Calculated properties

Al$_{5}$Ba$_{4}$SnSr (space group P$\bar{6}$m2)
functional: DFT (r2SCAN)
states at the Fermi level per eV per atom of its element (Ba 5d): 0.20
states at the Fermi level per eV per atom of its element (Sr 4d): 0.16
states at the Fermi level per eV per atom of its element (Al 3p): 0.22
states at the Fermi level per eV per atom of its element (Sn 5s): 0.004
states at the Fermi level per eV per atom of its element (Sn 5p): 0.30

Pb4SSe2Te (space group P4/mmm), +1% biaxial strain in the (001) plane
functional: PET-MAD-S 1.6 (machine-learned potential)
lowest optical phonon at the zone centre (negative if imaginary): -79.32 cm⁻¹

CsHoS$_{2}$ (space group R$\bar{3}$m), at 600 K
functional: r2SCAN+rVV10
cubic forces at classical thermal displacements percent of harmonic: 29
four phonon percent of heat carrying phonons scattering: 20
tunnelling percent of conductivity: 5

N$_{3}$NbSr$_{2}$ (space group C2/c), La replacing Sr, site 8f at 0.23 0.12 0.42, in the growth that favours it most
functional: r2SCAN with HSE06 band edges
formation energy with Fermi level at valence band top (charge +1): -2.41 eV
formation energy with Fermi level at valence band top (charge -1): 3.48 eV

FeSSe (space group Pmn2$_{1}$), +1.5% shear strain between [010] and [001]
functional: DFT (PBEsol)
remark: without LO-TO splitting
highest zone-center phonon: 428 cm⁻¹

AlCuGa$_{2}$Ir$_{2}$Ti$_{3}$ (space group Amm2)
functional: DFT (r2SCAN)
plasma frequency: 1.39 eV
rms Fermi velocity: 2.32 ×10⁵ m/s
resistivity times mean free path: 74.2 ×10⁻¹⁶ Ω m²
lowest plasma frequency: 0.92 eV
highest plasma frequency: 1.84 eV
resistivity times mean free path along best axis: 59.6 ×10⁻¹⁶ Ω m²

F$_{6}$NiPdZn (space group P$\bar{3}$1c)
functional: r2SCAN+U
electrons per atom (filled shells, F 2p): 5.7
band centre from the valence band top (filled shells, F 2p): -3.93 eV

stannite Cu2HgSnTe4, at a temperature of 300 K
functional: r2SCAN+rVV10
lattice thermal conductivity: 2.5 W/(m K)
isotopically pure lattice thermal conductivity: 2.5 W/(m K)
lattice thermal conductivity in 100 nm grains: 1.4 W/(m K)
lattice thermal diffusivity: 1.9 mm²/s
isochoric heat capacity: 1.35 MJ/(m³ K)
heat capacity weighted anharmonic linewidth percent of frequency: 2.4
lab value: thermal conductivity = 1.1 W/(m K) (295 K, less the electrons' part, lattice part)

ScCo6P4 (space group P-6m2)
functional: DFT (r2SCAN)
formation energy: -0.7 eV per atom

spinel Ni$_{3}$S$_{4}$
functional: G0W0@r2SCAN
inelastic mean free path of electrons at 5 eV by G0W0: 2.14 nm
lifetime of holes at 2 eV by G0W0: 4.9 fs
inelastic mean free path of holes at 2 eV by G0W0: 0.5 nm

As$_{2}$BiIn$_{4}$N (space group I$\bar{4}$)
functional: DFT-LDA
bulk modulus: 65 GPa

Ca$_{2}$MgPd (space group P4/mmm)
functional: DFT (r2SCAN)
plasma frequency: 5.36 eV
rms Fermi velocity: 6.46 ×10⁵ m/s
resistivity times mean free path: 12.5 ×10⁻¹⁶ Ω m²
lowest plasma frequency: 5.26 eV
highest plasma frequency: 5.54 eV
resistivity times mean free path along best axis: 10.6 ×10⁻¹⁶ Ω m²

C8H11N9O5 (space group P21/m)
functional: r2SCAN+rVV10
hole mass (along c): 4.5 m_e
hole mass (along b): 8.7 m_e
hole mass (normal to the bc plane): 32 m_e

PaO2 (space group Fm-3m)
functional: DFT (r2SCAN)
absorption of a small sphere in water (400 to 700 nm): 21 μm²/μm³
absorption of a small sphere in water (700 to 1350 nm): 23 μm²/μm³

As$_{2}$Mg (space group I4$_{1}$22), at 3 GPa
functional: DFT (r2SCAN)
lattice constant a: 7.744 Å
lattice constant c: 4.539 Å
density: 4.249 g/cm³
mean distance to the nearest neighbour: 2.504 Å
shortest distance from As to its first shell of neighbours: 2.452 Å
longest distance from As to its first shell of neighbours: 2.609 Å

O$_{5}$Sc$_{2}$Zn$_{2}$ (space group P$\bar{3}$m1)
functional: DD-RSH-CAM
theoretical widest gap near the Fermi level: 5.653 eV
theoretical gap between filled and empty levels: 5.653 eV

luzonite-type In$_{0.25}$Ga$_{0.75}$P
functional: GFN1-xTB (tight binding)
lowest optical phonon at the zone centre (negative if imaginary): 75.66 cm⁻¹

Er$_{2}$O$_{4}$Sr (space group Pnma)
functional: DFT (r2SCAN)
rms displacement along one axis at 298 K (Sr): 0.077 Å
rms displacement along one axis at 298 K (Er): 0.062 Å
rms displacement along one axis at 298 K (O): 0.078 Å

OSc$_{2}$Si$_{2}$Y$_{2}$ (space group I4/mmm)
functional: DFT (r2SCAN)
permittivity at 633 nm (ε1): 7.4
permittivity at 633 nm (ε2): 16

hexagonal Ge$_{2}$Sb$_{2}$Te$_{5}$, Te vacancy, site 2d at 1/3 2/3 0.41, in the growth that favours it most
functional: r2SCAN+rVV10 with HSE06 band edges
remark: further charges may be stable
formation energy with Fermi level in mid gap: 1.11 eV

KO$_{3}$P (space group Pnma)
functional: diffusion Monte Carlo on cohesion (with LDA's fixed nodes, against r2SCAN)
correction by diffusion Monte Carlo to the cohesive energy: 0.03 eV per atom

LaPu$_{2}$Rb$_{3}$S$_{6}$ (space group C2/m)
functional: r2SCAN+rVV10
effective density of valence states at 300 K: 2.6e+20 per cm³
distance to the next valence band of its spin: 0.00 eV
distance to the valence top of the other spin: 1.70 eV

I-42m Cu2CdSnS4(001) on Fm-3m RbI(100)
functional: r2SCAN+rVV10 with HSE06 band edges
valence offset (film less substrate): 0.95 eV
conduction offset (film less substrate): -2.59 eV

SnSr$_{4}$Te$_{5}$ (space group I4/mmm), positive charge carriers (holes)
functional: r2SCAN+SOC
remark: The undoped crystal's own electrons and holes change the coefficient by 10 μV/K or more up to 10¹⁸ per cm³ at 900 K, and the second set's often at heavier doping and lower temperature too. Those values hang on the gap, and on giving electrons and holes the same relaxation time. r2SCAN usually makes a gap too narrow. HSE06 gives these bands a gap of 1.07 eV
Seebeck coefficient at 300 K (doping 1e+18 per cm³): 393 μV/K
Seebeck coefficient at 300 K (doping 1e+19 per cm³): 196 μV/K
Seebeck coefficient at 300 K (doping 1e+20 per cm³): 41 μV/K
Seebeck coefficient at 300 K (doping 1e+21 per cm³): 36 μV/K

In2GaAlP3Sb (space group Cm)
functional: PET-OMAD-S (machine-learned potential)
volume: 25 Å³ per atom

YZnPO (space group R-3m), +6.75% shear strain between [1-100] and [11-20]
functional: DFT (r2SCAN)
energy relative to the unstrained cell: 14.82 meV/atom
shear stress: 4.264 GPa

Mo5RuAgAl (space group Pmm2)
functional: PET-OMat-S (machine-learned potential)
lowest optical phonon at the zone centre (negative if imaginary): 100.7 cm⁻¹

AsNdO$_{3}$ (space group P2$_{1}$/m)
functional: r2SCAN+rVV10
density: 6.64 g/cm³
energy above competing phases: 18 meV/atom

orthorhombic FeLuO$_{3}$
functional: PBE0
theoretical band gap: 4.5 eV
lab value: optical gap = 2.06 eV (taking the gap as direct, at an unstated temperature, from a Tauc plot of absorbance, on a powder)

NbCrTe5 (space group P21/m)
functional: DFT (r2SCAN)
density of states within about 0.4 eV of the Fermi level: 0.244 states/eV per atom
spin polarisation near the Fermi level: 23.37 %
shear modulus (Hill average): 12.94 GPa
Young's modulus (Hill average): 32.50 GPa
largest spin moment on one atom: 3.219 μB
Poisson's ratio (Hill average): 0.256

Hf2N (space group P42/mnm)
functional: r2SCAN+rVV10
theoretical band gap: 0.0 eV

F$_{6}$Mn$_{4}$O (space group P4$_{2}$/nmc)
functional: r2SCAN+U
remark: without LO-TO splitting
highest zone-center phonon: 508 cm⁻¹